* PtRh intermetallic [R3̄m]: GGA-PBEsol S(298.15 K) 72.00 J/(mol K)
* NiRu₃Al₄ intermetallic [Pmmm]: r²SCAN, harmonic, at constant volume harmonic heat capacity CV at 298 K (r2SCAN) 175.2 J/(mol K)
* Cr₂VWN₄ (chromium vanadium tungsten nitride) [P3m1]: PBEsol+DMFT electronic specific heat coefficient Cel/T 12.712 mJ/(mol K²)
* ScNiTeO₆ [P4₂nm]: r²SCAN+U CV at 50 K 16.2 J/(mol K), CV at 100 K 57.6 J/(mol K), CV at 200 K 126.0 J/(mol K), CV at 298 K 164.7 J/(mol K), CV at 600 K 206.1 J/(mol K), CV at 1000 K 217.8 J/(mol K)
* CoSi [P21/c], double counting: fixed, bands: r2scan, kelvin: 600: r²SCAN+DMFT at 600 K with a fixed double counting, paramagnetic band gap of the paramagnetic state from DMFT 0.0 eV, DMFT mass enhancement 1.23, linear specific-heat coefficient γ (DMFT, per f.u.) 0.6 mJ/(mol K²), largest dynamically screened local magnetic moment along a single axis in the paramagnetic phase (DMFT) 0.03 Bohr magnetons, largest instantaneous local magnetic moment along one axis from DMFT 1.28 Bohr magnetons [experiment: CoSi (P213): Sommerfeld coefficient = 1.3 mJ/(mol K²)]
* HfTi4Te8 [C2]: r²SCAN+rVV10 convex hull distance ΔE_hull 77 meV/atom, cohesive energy per atom 4.39 eV per atom, D(EF) 0.49 per eV per atom, γ_band 14.9 mJ/(mol K²), calculated density 6.56 g/cm³, formation energy E_f calculated with spin–orbit coupling (SOC) -0.812 eV per atom
* RhCu₂Au intermetallic [P4/mmm]: r²SCAN convex hull distance ΔE_hull 70 meV/atom, cohesive energy per atom 4.13 eV per atom, D(EF) 0.79 per eV per atom, γ_band 7.44 mJ/(mol K²), calculated density 13.06 g/cm³, formation energy E_f calculated with spin–orbit coupling (SOC) 0.028 eV per atom
* B19 AuTi martensite: r²SCAN convex hull distance ΔE_hull 0.0 meV/atom, cohesive energy per atom 4.53 eV per atom, D(EF) 0.77 per eV per atom, γ_band 3.62 mJ/(mol K²), calculated density 12.05 g/cm³, formation energy E_f calculated with spin–orbit coupling (SOC) -0.520 eV per atom
* melt-quenched amorphous C:H (18 at.% H, density 2.378 g/cm³): r²SCAN+rVV10 (remark: a learned potential made the glass) vibrational entropy (300 K) 0.551 k_B per atom, zero-point vibrational energy 194 meV/atom
* melt-quenched amorphous Ta–N (67 at.% Ta and 33 at.% N): r²SCAN (remark: a learned potential made the glass; some cells are partly ordered) vibrational entropy (300 K) 3.40 k_B per atom, zero-point vibrational energy 49.3 meV/atom
* D8₈ Mn₅Si₃: r²SCAN, harmonic, at constant volume harmonic heat capacity CV at 298 K (r2SCAN) 174.4 J/(mol K) [experiment: heat capacity = 46.7 cal/(mol K) (293 K)]
* Ag₂Cr₂TiS₆ (silver chromium titanium sulfide) [P3̄1m]: r²SCAN vib. entropy (50 K) 53 J/(mol K), vib. entropy (100 K) 126 J/(mol K), vib. entropy (200 K) 256 J/(mol K), vib. entropy (298 K) 352 J/(mol K), vib. entropy (600 K) 535 J/(mol K), vib. entropy (1000 K) 672 J/(mol K)
* Fr2LiEuAt6 [Fm-3m]: r²SCAN+rVV10 convex hull distance ΔE_hull 17 meV/atom, D(EF) 0.76 per eV per atom, γ_band 17.9 mJ/(mol K²), calculated density 6.61 g/cm³, formation energy E_f calculated with spin–orbit coupling (SOC) -1.239 eV per atom
* In3VNi2Se6 [P-62m]: PBEsol+DMFT electronic specific heat coefficient Cel/T 34.58 mJ/(mol K²)
* Ca₆Zn₂O (calcium zinc oxide) [P2₁/c]: r²SCAN convex hull distance ΔE_hull 64 meV/atom, cohesive energy per atom 2.80 eV per atom, D(EF) 0.67 per eV per atom, γ_band 14.13 mJ/(mol K²), calculated density 2.61 g/cm³
* Ca₂Ir₂InAl₃ intermetallic [Cm]: r²SCAN convex hull distance ΔE_hull 101 meV/atom, cohesive energy per atom 4.65 eV per atom, D(EF) 0.47 per eV per atom, γ_band 8.80 mJ/(mol K²), calculated density 6.66 g/cm³, formation energy E_f calculated with spin–orbit coupling (SOC) -0.694 eV per atom
* β-MoB₂: r²SCAN 300 K volume 9.21 Å³/atom, crystal density (300 K) 7.07 g/cm³, bulk modulus K0 in the static approximation 309 GPa, incompressibility at 0 K 301 GPa, incompressibility at 300 K 299 GPa, Cp(300 K) 48.9 J/(mol K) [experiment: density = 7.12 g/cm³ (rhomb), bulk modulus = 296 GPa (powder, synchrotron XRD in diamond anvil cell); MoB2 (P6/mmm): volume = 8.14 Å³/atom (diffraction)]
* K3Ba2F8 [Cmmm]: r²SCAN convex hull distance ΔE_hull 81 meV/atom, cohesive energy per atom 4.27 eV per atom, D(EF) 0.58 per eV per atom, γ_band 17.8 mJ/(mol K²), calculated density 3.67 g/cm³
* TbSeO₃Cl [Pnma]: r²SCAN vib. entropy (50 K) 19.8 J/(mol K), vib. entropy (100 K) 56.4 J/(mol K), vib. entropy (200 K) 117.0 J/(mol K), vib. entropy (298 K) 162.0 J/(mol K), vib. entropy (600 K) 253.8 J/(mol K), vib. entropy (1000 K) 327.0 J/(mol K)
* YPdGe₂ (yttrium palladium germanide) [Cmcm]: r²SCAN convex hull distance ΔE_hull 45 meV/atom, cohesive energy per atom 4.75 eV per atom, D(EF) 0.30 per eV per atom, γ_band 2.80 mJ/(mol K²), calculated density 7.30 g/cm³
* Au₂AgNiIn₂ intermetallic [C2], +2% biaxial strain in the (010) plane: PBEsol+DMFT electronic specific heat coefficient Cel/T 7.962 mJ/(mol K²)
* PtCrTe₄ (platinum chromium telluride) [P2/m]: r²SCAN+rVV10 convex hull distance ΔE_hull 10 meV/atom, cohesive energy per atom 3.71 eV per atom, D(EF) 0.32 per eV per atom, γ_band 4.50 mJ/(mol K²), calculated density 8.17 g/cm³, formation energy E_f calculated with spin–orbit coupling (SOC) -0.386 eV per atom
* MgP₂N₄ [R3̄]: r²SCAN, quasi-harmonic to first order, at constant pressure, with the electrons' part, if any CP (r²SCAN, T = 300 K) 98.7 J/(mol K)
* MnFePt2 [Cmmm]: r²SCAN convex hull distance ΔE_hull 33 meV/atom, cohesive energy per atom 5.33 eV per atom, D(EF) 0.51 per eV per atom, γ_band 4.76 mJ/(mol K²), calculated density 14.54 g/cm³, formation energy E_f calculated with spin–orbit coupling (SOC) -0.499 eV per atom
* Ti₂SiC MAX phase: r²SCAN convex hull distance ΔE_hull 34 meV/atom, cohesive energy per atom 6.27 eV per atom, D(EF) 0.36 per eV per atom, γ_band 3.36 mJ/(mol K²), calculated density 4.39 g/cm³
* Ca₃Cu₄Ge₄ (calcium copper germanide) [Immm]: r²SCAN convex hull distance ΔE_hull 7 meV/atom, cohesive energy per atom 3.86 eV per atom, D(EF) 0.38 per eV per atom, γ_band 9.7 mJ/(mol K²), calculated density 5.28 g/cm³
* VW₇ intermetallic [R3̄m]: r²SCAN convex hull distance ΔE_hull 0.0 meV/atom, cohesive energy per atom 7.61 eV per atom, D(EF) 0.38 per eV per atom, γ_band 7.20 mJ/(mol K²), calculated density 17.83 g/cm³, formation energy E_f calculated with spin–orbit coupling (SOC) -0.049 eV per atom
* ZrRuGe₂ (zirconium ruthenium germanide) [Pbam]: r²SCAN convex hull distance ΔE_hull 0.0 meV/atom, cohesive energy per atom 5.59 eV per atom, D(EF) 0.40 per eV per atom, γ_band 3.76 mJ/(mol K²), calculated density 8.56 g/cm³
* TaV₂Rh intermetallic [Ama2]: r²SCAN convex hull distance ΔE_hull 38 meV/atom, cohesive energy per atom 6.01 eV per atom, D(EF) 0.51 per eV per atom, γ_band 4.80 mJ/(mol K²), calculated density 10.94 g/cm³, formation energy E_f calculated with spin–orbit coupling (SOC) -0.333 eV per atom
* TiPtSi (titanium platinum silicide) [P6̄2m]: GGA-PBEsol frequency of the lowest Γ-point optical mode (negative values denote imaginary frequencies) 72.64 cm-1, average linear CTE at 300 K 8.015 ppm/°C, thermodynamic Grüneisen parameter γth at 300 K 1.944, Cp(300 K) 67.71 J/(mol K), S(298.15 K) 83.64 J/(mol K)
* AlIn₃P₄ (aluminum indium phosphide) [Cm]: GGA-PBEsol average linear CTE at 300 K 3.306 ppm/°C, thermodynamic Grüneisen parameter γth at 300 K 0.460, Cp(300 K) 177.60 J/(mol K), S(298.15 K) 238.48 J/(mol K)
* PdF2-type MgF₂: r²SCAN frequency of the lowest Γ-point optical mode (negative values denote imaginary frequencies) 128.0 cm-1, average linear CTE at 300 K 11.73 ppm/°C, thermodynamic Grüneisen parameter γth at 300 K 1.258, Cp(300 K) 61.05 J/(mol K), S(298.15 K) 54.33 J/(mol K) [experiment: MgF2 (P42/mnm): Grüneisen parameter = 1.22; MgF2 (phase not stated): linear thermal expansion coefficient = 11 10⁻⁶/K (313 K, mean linear, averaged over directions); MgF2 (rutile, P42/mnm): standard entropy = 57.2 J/(mol K) (298 K); MgF2 (sellaite, P42/mnm): heat capacity = 61.54 J/(mol K) (298 K)]